First-principles data

When K₂PtAs₂ in No. 65 is calculated with r2SCAN+rVV10, the total magnetic moment per atom is 0.06 Bohr magnetons per atom.
When a (112̄0) slab of ordered Ga₀.₄In₀.₆As in No. 160 (4.2-Å-thick slab) is calculated with LDA (remark: doubtful: it includes the strain energy of another functional's geometry), the E_surf is 0.57 J/m².
When Na₃O in No. 164 is calculated with r2SCAN+rVV10, the mass density is 1.60 g/cc, the decomposition energy ΔEd (compound minus competing phases) is 167 meV per atom, the cohesive energy is 2.43 eV per atom and the N(EF) is 0.16 per eV per atom.
We ran MS2 on 4H-Ag in P63/mmc (started as P63/mmc) (remark: doubtful) and found that its average vF is 13.53 10⁵ m/s.
When Sr₃In₂As₄ in No. 15 is calculated with r2SCAN+rVV10, the mass density is 5.05 g/cc, the decomposition energy ΔEd (compound minus competing phases) is 22 meV per atom and the cohesive energy is 3.64 eV per atom.
We ran HSE on CaMg₅P₄ in No. 164 and found that its total magnetic moment per atom is 0.00 Bohr magnetons per atom.
We ran the Wannier-Mott model (on r2SCAN's masses and permittivity) on defect chalcopyrite CdIn₂Te₄ and found that its effective Bohr radius of the Mott-Wannier exciton is 49.2 Å and its Wannier–Mott exciton Rydberg energy Ry* is 0.018 eV.
Measurements on TaN (P-6m2) find a = 2.938, c = 2.883 Å (diffraction). Measurements on TaN (hexagonal) find a density of 14.34 g/cm³ (X-ray). We ran GGA-PBEsol on θ-TaN in No. 187 and found that its unit cell dimension a is 2.924 Å, its lattice constant c is 2.871 Å, its mass density is 15.23 g/cc, its average distance from each atom to its closest neighbor is 2.216 Å, its d_min(Ta–first shell) is 2.216 Å and its longest center-to-vertex distance in the Ta coordination polyhedron is 2.216 Å.
When BaGeP₂Se₆ in No. 4 is calculated with r2SCAN+rVV10, the mass density is 4.55 g/cc, the decomposition energy ΔEd (compound minus competing phases) is 44 meV per atom and the cohesive energy is 3.63 eV per atom.
We ran r²SCAN on Ba3Bi2TeO9 in P-3 and found that its mass density is 7.34 g/cc and its cohesive energy is 4.64 eV per atom.
Experimentally, CaF2 (Fm-3m) has a band gap of 12.0 eV (approximate value). When CaF₂ in No. 225 is calculated with HSE06@PBE, the calculated largest gap near EF is 9.212 eV and the calculated HOMO-LUMO energy gap ΔEHL is 9.212 eV.
As measured, BaSi2 (Pnma) has a smallest direct gap of 1.39 eV (film, 500 nm, 295 K, direct absorption edge from photocurrent spectrum). When cubic BaSi₂ is calculated with HSE, the calculated Eg (direct) is 0.37 eV.
We ran r²SCAN on Na₂PdH₂ in No. 139 and found that its mass density is 3.63 g/cc, its decomposition energy ΔEd (compound minus competing phases) is -37 meV per atom, its cohesive energy is 2.51 eV per atom and its N(EF) is 0.07 per eV per atom.
Experiment gives unstrained GeO2 (C4 (rutile) type, P42/mnm) a = 4.4, c = 2.87 Å. Experiment gives unstrained GeO2 (rutile, P42/mnm) a density of 6.2777 g/cm³ (298 K, X-ray density). We ran GGA-PBEsol on rutile GeO₂ in No. 136 ((100) plane strained biaxially by +3%) and found that its lattice constant c is 2.972 Å, its mass density is 5.975 g/cc, its average distance from each atom to its closest neighbor is 1.917 Å, its d_min(O–first shell) is 1.917 Å, its longest center-to-vertex distance in the O coordination polyhedron is 1.922 Å and its perpendicular strain ε⊥ along the (100) normal is -3.218 %.
When Cs2Ge2Br3Cl3 in P3m1 is calculated with r²SCAN, the electronic dielectric constant is 3.30.
We ran GFN1-xTB (tight binding) on zinc-blende AlAs in F-43m (+4.5% uniaxial strain along [001]) and found that its frequency of the lowest Γ-point optical mode (negative values denote imaginary frequencies) is 327.0 cm^-1.
We ran GGA-PBEsol on AlNbCO in P3m1 and found that its V/N is 12.4 A^3/atom.
When Li2ReAl in P4/nmm is calculated with r²SCAN, the shear modulus is 36 GPa and the elastic modulus (E) is 86 GPa.
We ran GGA-PBEsol on neutral antisite nickel on the silicon sublattice in NiSi₂ in No. 140 (+0.8% biaxial strain in the (001) plane, 24-atom supercell) and found that its mean radial displacement of the defect's first coordination shell (positive outward) is 0.102 Å and its maximum atomic displacement in the host lattice is 0.181 Å.
When Cs2Be2O3 in Fmm2 is calculated with r2SCAN+rVV10, the total magnetic moment per atom is 0.00 Bohr magnetons per atom.
We ran EAM (force field) on Ta₃W₃Al₂ in No. 155 and found that its elastic tensor component C44 is 102.3 GPa, its Poisson's ratio (Voigt–Reuss–Hill average) is 0.328, its longitudinal wave velocity of the polycrystalline aggregate is 4.891 km s⁻¹, its aggregate shear-wave velocity VS is 2.474 km s⁻¹ and its Debye characteristic temperature from elastic data is 317.6 K.
When WMo₂Te₆ in No. 187 is calculated with optB88-vdW, the mass density is 7.36 g/cc.
When BaPb₂F₆ in No. 139 is calculated with HSE, the formation energy is -2.94 eV per atom.
When AuCu3-type LaPd₃ is calculated with GGA-PBEsol, the electron-phonon resistivity at 300 K is 7.3 μΩ-cm.
When Ti₂TaO in No. 166 is calculated with GGA-PBEsol, the logarithmically averaged phonon energy ħω_log is 17.0 meV, the clean-limit London penetration depth is 63 nm, the coherence length ξ of the defect-free superconductor is 287 nm, the Fermi-surface variation of the superconducting energy gap Δ is 38 % and the electron–phonon coupling constant times mean square phonon energy is 367 meV².
We ran r²SCAN on SrMgPt in Pnma and found that its total magnetic moment per atom is 0.00 Bohr magnetons per atom.
We ran GGA-PBEsol on rock-salt ScS in Fm-3m (+1.6% uniaxial strain along [001]) and found that its bulk resistivity × MFP, basal plane is 8.343 10⁻¹⁶ Ω m², its bulk resistivity × MFP, c direction is 8.655 10⁻¹⁶ Ω m², its energy difference ΔE with respect to the unstrained lattice is 3.195 meV per atom and its tension-positive uniaxial stress is 3.705 GPa.
When PtUO₄ in No. 12 (temperature: 600, doping: 20) is calculated with a relaxation time of 10 fs in r2SCAN with spin-orbit coupling, the doping-optimized n-type power factor at 600 K for a 10 fs scattering time is 13.0 μW/(cm K²) and the power factor S²σ at optimal hole doping at 600 K for a relaxation time of 10 fs is 42.3 μW/(cm K²).
We ran GGA-PBE on Cs3BiBr6 in R-3c and found that its mass density is 3.73 g/cc, its decomposition energy ΔEd (compound minus competing phases) is -19 meV per atom and its cohesive energy is 2.75 eV per atom.
We ran GGA-PBEsol on Sb2SiO5 in P21/c and found that its formation energy is -1.87 eV per atom.
We ran r²SCAN on a (110) slab of LaCoSi₂ in No. 63 and found that its E_surf is 1.35 J/m².
Measurements on BP (F-43m) find a volume of 11.77 Å³/atom (diffraction). We ran r²SCAN on rock salt BP and found that its V/N is 10.1 A^3/atom.